Simulation summary

NbW₃S₆Te₂ (P3m1, #156), chlorine-for-sulfur substitution (Cl_S) (site 2 of 6), substitution level 1/18 by r²SCAN+D3(BJ) -> a 3.291 angstrom, lattice constant c 25.21 angstrom, ⟨d_NN⟩ (dopant site, 3-fold coordination) 2.511 angstrom, per-atom volume change ΔV/V_0 -0.889 %
K₂ThAu₂Te₄ (C2/m, #12), selenium-for-tellurium substitution (Se_Te) (next to 2 Au), substitution level 1/16 by r2SCAN -> a 17.45 angstrom, cell parameter along the b axis 4.571 angstrom, lattice constant c 8.458 angstrom, ⟨d_NN⟩ (dopant site, 2-fold coordination) 2.617 angstrom, per-atom volume change ΔV/V_0 -0.457 %
gamma'-MoC by r2SCAN -> a 2.913 angstrom, lattice constant c 11.34 angstrom, mass density 8.605 g cm⁻³, mean nearest-neighbour (NN) spacing 2.193 angstrom, minimum first-shell distance around C 2.186 angstrom, longest C–neighbour distance in the first coordination sphere 2.213 angstrom; vs measured: a = 2.932, c = 10.97 Å (γ′, hexagonal, x-ray diffraction); MoC (hexagonal): density 9.06 g/cm³
Mg₆Pd₈SbAs (P2/m, #10) by r2SCAN -> a 7.768 angstrom, cell parameter along the b axis 4.489 angstrom, lattice constant c 7.788 angstrom, mass density 7.753 g cm⁻³, mean nearest-neighbour (NN) spacing 2.712 angstrom, lattice parameter β (conventional cell) 109.7 degrees
wurtzite MgSe (P63mc), Co substituting for Mg, 1 in 24 by HSE06 -> a 4.220 angstrom, lattice constant c 6.804 angstrom, ⟨d_NN⟩ (dopant site, 4-fold coordination) 2.482 angstrom, per-atom volume change ΔV/V_0 -0.562 %
Pd7ZnAs2Te2 (C2/m), Pt substituting for Pd (6-fold site), 1 in 28 by r2SCAN -> a 5.569 angstrom, cell parameter along the b axis 5.572 angstrom, lattice constant c 14.82 angstrom, ⟨d_NN⟩ (dopant site, 6-fold coordination) 2.690 angstrom, per-atom volume change ΔV/V_0 0.021 %
BaLaAu₂Sn₂ (P3̄m1, #164), under uniaxial strain of +1.5% in the [0001] direction by r2SCAN -> a 4.806 angstrom, lattice constant c 8.738 angstrom, mass density 8.623 g cm⁻³, mean nearest-neighbour (NN) spacing 3.020 angstrom, minimum first-shell distance around Ba 3.686 angstrom, longest Ba–neighbour distance in the first coordination sphere 4.369 angstrom
Ba5Au2Ga (Fmmm), Cu substituting for Au, 1 in 8 by PBEsol -> a 12.29 angstrom, cell parameter along the b axis 12.24 angstrom, lattice constant c 15.49 angstrom, ⟨d_NN⟩ at the dopant site 2.667 angstrom, per-atom volume change ΔV/V_0 -0.297 %
CaAuIn (Pnma, #62) by r2SCAN -> a 7.395 angstrom, cell parameter along the b axis 4.624 angstrom, lattice constant c 8.410 angstrom, mass density 8.127 g cm⁻³, mean nearest-neighbour (NN) spacing 2.910 angstrom, minimum first-shell distance around In 2.795 angstrom; vs measured: a = 7.382, b = 4.594, c = 8.394 Å (diffraction, on the paper's own axes)
GeSnS₂Te₂ (C2/m, #12) by rev-vdW-DF2 -> a 6.485 angstrom, cell parameter along the b axis 3.750 angstrom, lattice constant c 12.63 angstrom, mass density 5.522 g cm⁻³, mean nearest-neighbour (NN) spacing 2.717 angstrom, average bond length from Ge to its 6 closest atoms 2.818 angstrom
M'-YTaO₄, tin-for-tantalum substitution (Sn_Ta), substitution level 1/4 by r2SCAN -> a 5.147 angstrom, cell parameter along the b axis 5.455 angstrom, lattice constant c 5.311 angstrom, ⟨d_NN⟩ (dopant site, 6-fold coordination) 2.084 angstrom, per-atom volume change ΔV/V_0 0.711 %
Y₃SbO₇ (Cmcm, #63), bismuth-for-antimony substitution (Bi_Sb), substitution level 1/4 by r2SCAN -> a 7.447 angstrom, cell parameter along the b axis 10.53 angstrom, lattice constant c 7.499 angstrom, ⟨d_NN⟩ (dopant site, 6-fold coordination) 2.076 angstrom, per-atom volume change ΔV/V_0 1.162 %
SnPdTe₃Se (P3m1, #156) by r2SCAN -> a 4.082 angstrom, lattice constant c 11.24 angstrom, mass density 7.030 g cm⁻³, mean nearest-neighbour (NN) spacing 2.804 angstrom, minimum first-shell distance around Te 2.692 angstrom, longest Te–neighbour distance in the first coordination sphere 3.529 angstrom
MnCo₂Al (Fm3̄m, #225), nickel-for-cobalt substitution (Ni_Co), Ni doping level: 25% by PBEsol -> a 5.655 angstrom, ⟨d_NN⟩ (dopant site, 8-fold coordination) 2.458 angstrom, per-atom volume change ΔV/V_0 1.633 %
HfZr₆In (P6̄m2, #187) by r2SCAN -> a 6.405 angstrom, lattice constant c 5.157 angstrom, mass density 7.618 g cm⁻³, mean nearest-neighbour (NN) spacing 3.155 angstrom, average bond length from Zr to its 12 closest atoms 3.191 angstrom
arsenopyrite-type FeAsSe by HSE06 -> a 5.845 angstrom, cell parameter along the b axis 5.839 angstrom, lattice constant c 5.887 angstrom, mass density 7.545 g cm⁻³, mean nearest-neighbour (NN) spacing 2.321 angstrom, lattice parameter β (conventional cell) 113.2 degrees; vs measured: a = 5.959, b = 5.875, c = 5.998 Å (synchrotron powder X-ray diffraction, on the paper's own axes), density 7.24 g/cm³ (arsenopyrite type, 298 K, X-ray density)